r2SCAN+rVV10 run on Ge2TeSe [R3m] finished: shear modulus μ = 27 GPa, modulus of elasticity in tension = 65 GPa
r2SCAN run on hexagonal La3Rh2PdIn3 [P-62m] finished: La 5d contribution to N(E_F) in states per eV per La atom = 0.63, La 4f contribution to N(E_F) in states per eV per La atom = 0.080, Rh 4d contribution to N(E_F) in states per eV per Rh atom = 0.32, Pd 4d contribution to N(E_F) in states per eV per Pd atom = 0.17, In 5s contribution to N(E_F) in states per eV per In atom = 0.029, In 5p contribution to N(E_F) in states per eV per In atom = 0.51
r2SCAN run on (10-11)-oriented hexagonal Zr5Sn3N surface [P6_3/mcm], ZrSn termination above ZrSn and ZrSn finished: work function Φ = 3.71 eV
HSE06 run on CoPO4 [Pca21] finished: largest unsigned sphere-projected magnetic moment among cobalt sites = 2.98 μB, largest unsigned sphere-projected magnetic moment among oxygen sites = 0.14 μB [experiment: CoPO4 (Pnma): ordered moment 3.1 μB (for Co, neutron powder diffraction)]
r2SCAN+rVV10 run on monoclinic CsNaSrCl4 [P2_1/m] finished: CBM effective mass = 0.47 m_e
HSE06+SOC run on CaNb2O6 [Pbam], electrons finished: Seebeck coefficient S at T = 900 K and doping concentration 1e+18 cm⁻³ = -644 μV K⁻¹, Seebeck coefficient S at T = 900 K and doping concentration 1e+19 cm⁻³ = -447 μV K⁻¹, Seebeck coefficient S at T = 900 K and doping concentration 1e+20 cm⁻³ = -254 μV K⁻¹, Seebeck coefficient S at T = 900 K and doping concentration 1e+21 cm⁻³ = -95 μV K⁻¹
PET-OMat-S (machine-learned potential) run on antiperovskite Mn3InN [Pm-3m] finished: average volume per atom = 12.4 Å³ per atom
DSH run on In2GaAl3Sb6 [P31m] finished: calculated band gap = 1.20 eV
r2SCAN+rVV10 run on film of Hf2Ge (101) (I4/mcm) on PbSe (100) (Fm-3m) finished: shortest nearest-neighbor distance across the interface = 2.54 Å
r2SCAN+U run on monoclinic K2Cr(CO3)(PO4) [P2_1/m] finished: energy offset ΔE to the next same-spin valence band = 0.12 eV
r2SCAN run on orthorhombic Y2CoC [Immm] finished: heat of formation = -0.30 eV atom⁻¹
r2SCAN run on tetragonal Sc2Pt4AlSi3 [P-4m2], In atom occupying a Si lattice site (8-fold site), site fraction 1/12 finished: ΔE_sub = 0.97 eV
r2SCAN+U run on rhombohedral Mn2InTaO6 [R3] finished: B_0 = 176 GPa
r2SCAN run on monoclinic V2W3Mo [C2/m] finished: average volume per atom = 15.0 Å³ per atom
r2SCAN+SOC run on (11-20)-oriented trigonal Hf2ZrSiC4 surface [P3m1], film thickness 7.0 Å (remark: doubtful: it includes the strain energy of another functional's geometry) finished: surface energy σ = 1.80 J/m^2
PBEsol run on tetragonal HgSnAs2 [I-42d] finished: heat of formation = 0.00 eV atom⁻¹
r2SCAN run on Pr8B7Cl7 [P-1] finished: fraction of incident sunlight absorbed by an opaque specimen = 64 %, light transmittance τ_v of a 10 nm layer = 48 %, bandwidth of hyperbolic dispersion = 0.00 eV, absorptive part ε_2 of the interband dielectric function averaged from 800 to 2500 nm = 12
HSE06 run on cubic boron nitride (BN) [F-43m], vacancy–H defect pair (V_{N}–H_{i}) (remark: v_N–H_i(-1) can rearrange into a lower defect; v_N–H_i can rearrange into a lower defect) finished: net spin magnetic moment m_s at defect charge -1 = 1 μB
AK13 run on Ca2SnGeSe4 [P2/m], -1.5% biaxial strain in the (001) plane finished: orientationally averaged electronic relative permittivity ε_r,∞ = 8.330, zero-frequency electronic refractive index (directional average) = 2.886
r2SCAN with HSE06 band edges run on triclinic CuZn3InS5 [P1], Zn-site vacancy, Wyckoff site 1a, x = 0.99, y = 0.4, z = 0.79 (remark: further charges may be stable) finished: no. of unpaired e⁻ (charge 0) = 0.00, no. of unpaired e⁻ (charge -1) = 1, no. of unpaired e⁻ (charge -2) = 0.00
r2SCAN+rVV10 run on Sb2Te2S [R-3m], at 300 K finished: v_median of heat carriers along the axis of largest κ = 1.4 km/s, median lifetime of the phonons responsible for heat conduction along the easiest heat-flow direction = 9.1 ps
r2SCAN run on BaGa3Al4 [P4/mmm] finished: heat of formation = -0.26 eV atom⁻¹
r2SCAN run on MgIn2S4 [Fd-3m] finished: heat of formation = -1.05 eV atom⁻¹
r2SCAN+rVV10 run on monoclinic Pb2GeCl6 [P2_1/c] finished: Bader partial charge averaged over Pb sites = 1.36 e, Bader partial charge averaged over Ge sites = 1.16 e, Bader partial charge averaged over Cl sites = -0.65 e
r2SCAN run on orthorhombic La2ZnSnS5 [Cmc2_1] finished: Pugh ratio (K/G) = 2.41, speed of sound (longitudinal) = 4.55 km/s, shear-wave speed c_s = 2.35 km/s, average elastic wave velocity v_m = 2.63 km/s, characteristic Debye temperature Θ = 275 K, minimal lattice thermal conductivity (k_min) = 0.63 W/mK
r2SCAN+rVV10 with HSE06 band edges run on Fd-3m Si(100) on P-4m2 InGaP2(100) [zincblende (110)] finished: band offset VBM(Si) − VBM(InGaP2) = 0.37 eV, band offset CBM(Si) − CBM(InGaP2) = -0.29 eV
r2SCAN run on rhombohedral Na3Np3HfS8 [R-3m] finished: valence-band hole effective mass within the ab plane = 0.80 m_e
r2SCAN run on monoclinic Cd2Sn3O8 [C2/m] finished: B_0 = 117 GPa
HSE06 run on amorphous Al25Hf12.5O62.5, Ce atom occupying an Al site, ⟨…⟩ over sites (remark: this method missed its lab check; a learned potential made the glass) finished: unrelaxed charge transition level from E_VBM, +1 → 0 in the +1 geometry = 4.33 eV, vertical trap depth below the conduction band edge for q = +1 → 0 = 1.40 eV, unrelaxed charge transition level from E_VBM, 0 → +1 in the 0 geometry = 1.57 eV, vertical trap depth below the conduction band edge for q = 0 → +1 = 4.16 eV
LDA+U run on 3R-copper(I) aluminate, Fe atom occupying a Cu lattice site, 25% Fe-doped finished: net μ_spin per cell = 3 μB, largest single-site spin moment (m_max) = 3.115 μB
r2SCAN+rVV10 run on film of Hf (10-10) (P6_3/mmc) on CdO (100) (Fm-3m) (remark: this method failed a lab check: work of separation) finished: interface separation energy = 3.16 J/m^2
r2SCAN run on BaSrSi4O4N4 [P1] finished: main Raman peak position = 397 1/cm, percentage of the total Raman spectral area in the strongest line = 18, Raman efficiency of the strongest peak = 26 ×10⁻⁹ per cm per sr, spectrally integrated Raman efficiency (all bands) = 140 ×10⁻⁹ per cm per sr, orientationally averaged clamped-ion permittivity = 3.38